Q: What does r2SCAN give for Ga2Hf3Sb (space group Pbcm, orthorhombic)?
A: The Ga–Ga nearest-neighbor distance is 2.63 Å, the minimum hafnium–gallium bond distance d_min is 2.72 Å and the minimum hafnium–antimony bond distance d_min is 2.92 Å.

Task: estimate the r²SCAN+rVV10 result for Mn2Se6Ta (space group C2/m, monoclinic).
Answer: layer exfoliation energy 22.2 meV Å⁻², energy of exfoliation 82 meV atom⁻¹, monolayer density of states at the Fermi level 0.29 per eV per atom, VB–CB overlap (monolayer) 0.52 eV and monolayer WF 5.17 eV

Q: What does r2SCAN give for CaH2O7P2 (space group C2/c, monoclinic)?
A: The mean Ca on-site force constant is 141 N/m, the mean H on-site force constant is 194 N/m, the mean P on-site force constant is 1055 N/m and the mean O on-site force constant is 402 N/m.

Q: What does r2SCAN give for O3SrZr (space group R-3, rhombohedral)?
A: The m_h* (ab plane) is 3.9 mₑ and the m_h* along c is 4.1 mₑ.

Task: estimate the r²SCAN+rVV10 shifted to the HSE06 gap result for AsBPRb3 (space group Cc, monoclinic).
Answer: calculated absorption onset energy minus bandgap 0.38 eV, E_onset (direct absorption, α = 10/μm) 2.80 eV, direct optical absorption coefficient α at λ = 589 nm 0.00 per μm and limiting efficiency of a 0.5-micrometre-thick solar cell based on the direct absorption spectrum 8.2 %

Q: What does r²SCAN+U give for Ca6Mn8O21Sr2 (space group P1, triclinic)?
A: The average Bader volume of Sr is 15.7 Å3, the average Bader volume of Ca is 11.8 Å3, the average Bader volume of Mn is 8.7 Å3 and the average Bader volume of O is 12.9 Å3.

Q: What does r2SCAN give for SrTi(BO3)2 (space group R-3) (at 300 K)?
A: The grain-interior phonon thermal conductivity parallel to a at 100 nm grain size is 4.9 W/mK, the b-axis κ_ph within one 100 nm crystallite is 4.9 W/mK and the lattice thermal conductivity along the c axis within a single 100 nm grain is 2.4 W/mK.

Task: estimate the r²SCAN+rVV10 result for Ba2CaS6Sr3 (space group C2/m, monoclinic).
Answer: shear modulus 32.4 GPa, Young's modulus 80.5 GPa, Poisson coefficient 0.24, volumetric mass density 3.76 g cm⁻³, bulk modulus (K) 52.0 GPa and universal elastic anisotropy index 0.65

Q: What does HSE06 + SOC give for conduction electrons in HgMg3O4 (space group Cmmm, orthorhombic)?
A: The thermoelectric power at 600 K and a carrier density of 1e+18 cm⁻³ is -417 uV/K, the thermoelectric power at 600 K and a carrier density of 1e+19 cm⁻³ is -226 uV/K and the thermoelectric power at 600 K and a carrier density of 1e+20 cm⁻³ is -78 uV/K.

Task: estimate the r2SCAN result for A15 Nb3Pt.
Answer: cell volume per atom 17 Å³ per atom
In the lab, Nb3Pt (Pm-3n) shows a volume of 17.16 Å³/atom (diffraction).

Task: estimate the r²SCAN+U shifted to the HSE06 gap result for FeBrO2 (space group P2/c).
Answer: calculated absorption onset energy minus bandgap 0.45 eV, E_onset (direct absorption, α = 10/μm) 1.94 eV, direct optical absorption coefficient α at λ = 589 nm 11 per μm and limiting efficiency of a 0.5-micrometre-thick solar cell based on the direct absorption spectrum 18.8 %

Q: What does PBEsol give for Fe3W (space group P4/mmm, tetragonal)?
A: The magnetic moment is 1.5 μB/atom.

Task: estimate the r2SCAN result for the W/Ga2AsSb(110) metal-semiconductor junction.
Answer: γ_int 1.96 J/m^2

Task: estimate the EAM (force field) result for CuW3 (space group Immm, orthorhombic) (remark: doubtful: it relaxed to a cell whose proportions differ from the given one's by over 8%).
Answer: cell volume per atom 15 Å³ per atom

Task: estimate the r2SCAN result for BiO4Sc (space group P2/c, monoclinic).
Answer: K_0 151 GPa

Task: estimate the r2SCAN result for C5HfZr4 (space group I4/mmm, tetragonal).
Answer: N(E_F) including spin-orbit coupling 0.13 per eV per atom and E_coh (SOC) 7.66 eV per atom

Q: What does r2SCAN give for As2IrRuSr (space group I-4m2, tetragonal)?
A: The average QTAIM charge of Sr is 1.46 e, the average QTAIM charge of Ru is -0.14 e, the average QTAIM charge of Ir is -0.64 e and the average QTAIM charge of As is -0.34 e.

Task: estimate the r2SCAN result for RuSi2Y2 (space group C2/m, monoclinic).
Answer: Y 4d electron count per atom (filled states) 2.1, occupied Y 4d band centre relative to E_F -2.28 eV, Ru 4d electron count per atom (filled states) 7.5, occupied Ru 4d band centre relative to E_F -2.53 eV, Si 3p electron count per atom (filled states) 2.9 and occupied Si 3p band centre relative to E_F -2.99 eV

Task: estimate the HSE06 result for I4TlV (space group P-1, triclinic).
Answer: calculated lowest direct bandgap 1.17 eV

Task: estimate the WC result for AuSbSr2 (space group Fm-3m, cubic).
Answer: E_f -0.9 eV per atom

Q: What does r2SCAN give for CoGe3Y2 (space group Pmm2, orthorhombic)?
A: The average Bader volume of Y is 15.9 Å3, the average Bader volume of Co is 18.2 Å3 and the average Bader volume of Ge is 22.9 Å3.

Q: What does r2SCAN give for the 121Sb Mössbauer effect in Ca3Rh4Sb4 (space group Immm, orthorhombic)?
A: The average Mössbauer isomer shift (IS) referenced to InSb is 1.53 mm/s.

Q: What does r2SCAN give for Ni4ZnN (space group C2/c)?
A: The spectral reflectance R(λ) at 450 nm is 48 %, the spectral reflectance R(λ) at 550 nm is 53 %, the spectral reflectance R(λ) at 633 nm is 56 % and the spectral reflectance R(λ) at 650 nm is 56 %.

Task: estimate the r2SCAN result for F6HfRa (space group R-3m, rhombohedral).
Answer: ab-plane effective electron mass 0.82 mₑ and electron effective mass along c 0.62 mₑ